Computed values

Crystal & Symmetry & System & Method & Remark & Formation energy [eV per atom] & experiment \\
\hline
WVCa2O6 & P21/c, no. 14 & - & r²SCAN & - & -2.90 & - \\
NaBrF4 (sodium tetrafluorobromate) & I-4, no. 82 & - & r²SCAN & - & -1.63 & - \\
Cr23C6 & Fm-3m, no. 225 & - & MACE-MPA-0 (machine-learned potential) & - & -0.11 & formation enthalpy = -364.84 kJ/mol, or -0.13039 eV/atom \\
Ga4HgSb4Se & R3m, no. 160 & - & r²SCAN+rVV10 & - & -0.23 & - \\
GaMnNi2 & Fm-3m, no. 225 & - & AM05 & - & -0.28 & formation enthalpy = -119.2 kJ/mol (298 K, direct reaction calorimetry) \\
SnZnPAs & R3m, no. 160 & - & LDA & - & -0.14 & - \\
ordered Ag2Te0.5Se0.5 & P4mm, no. 99 & - & MACE-MPA-0+D3(BJ) (machine-learned potential) & - & 0.03 & - \\
Ni2MnIn & Fm-3m & - & BEEF-vdW, with its ensemble's spread & - & -0.13 & formation enthalpy = -98 kJ/mol (by direct reaction calorimetry) \\
PdMnSeS3 & Cm, no. 8 & - & LDA & doubtful: it includes the strain energy of another functional's geometry & -0.50 & - \\
Cu3K2FrSb2 & R-3m, no. 166 & - & PBEsol & - & -0.17 & - \\
Zn5Pd5Y2 & Pmmm, no. 47 & - & r²SCAN & - & -0.69 & - \\
Pb2NaRbAs2 & P3m1, no. 156 & - & MS1 & doubtful: it includes the strain energy of another functional's geometry & -0.31 & - \\
NiSe6F2 & C2/m & - & r²SCAN+rVV10 & doubtful: it includes the strain energy of another functional's geometry & -0.56 & - \\
OsAg2CsBr8 & P-1, no. 2 & - & r²SCAN+rVV10 & - & -0.59 & - \\
ScHf3N5 & Cm & no spin & r²SCAN & - & -1.93 & - \\
WNb2O8 & Cm, no. 8 & - & PBEsol & - & -2.52 & - \\
MoWTa2P4 & Pmm2, no. 25 & - & MACE-MPA-0 (machine-learned potential) & - & -0.68 & - \\
IrSrBa & R-3m, no. 166 & - & vdW-DF-cx & - & -0.10 & - \\
Al2GaB2P5 & R3m, no. 160 & - & PET-OMat-S (machine-learned potential) & - & -0.26 & - \\
GaBa2Se3 & Immm, no. 71 & - & r²SCAN & - & -1.63 & - \\
ZnIr2Sr2 & Immm, no. 71 & - & r²SCAN & - & -0.36 & - \\
Mg4Na2Cs2Sb3As & I4mm, no. 107 & - & LDA & doubtful: it includes the strain energy of another functional's geometry & -0.55 & - \\
Ti2O2Te & C2, no. 5 & - & r²SCAN+U & - & -2.15 & - \\
Y2CaSe2S2 & P2/m, no. 10 & - & r²SCAN & - & -2.31 & - \\
CaV2O6 (calcium metavanadate) & Pbcn, no. 60 & - & HSE06 & - & -2.63 & CaV2O6 (C2/m): formation enthalpy = -2329 kJ/mol (298 K, Kubaschewski's thermochemical tables) \\
Sc2CoSe4 & Fd-3m, no. 227 & - & r²SCAN+rVV10 & - & -1.46 & - \\
ZnSr2SeO6 & Fm-3m, no. 225 & - & r²SCAN & - & -1.99 & - \\
ZrTe5 (zirconium pentatelluride) & Cmcm, no. 63 & - & vdW-DF3-opt2 & - & -0.48 & - \\
BaZnO2 (barium zincate) & P3121, no. 152 & - & vdW-DF-cx & - & -2.30 & - \\
Nb3HfCN2 & Imm2, no. 44 & - & HSE06 & doubtful: it includes the strain energy of another functional's geometry & -1.07 & - \\
Cd2AgK3F9 & P-3m1, no. 164 & - & r²SCAN & - & -2.44 & - \\
Sc2I2Cl & C2/m & - & r²SCAN+rVV10 & - & -1.47 & - \\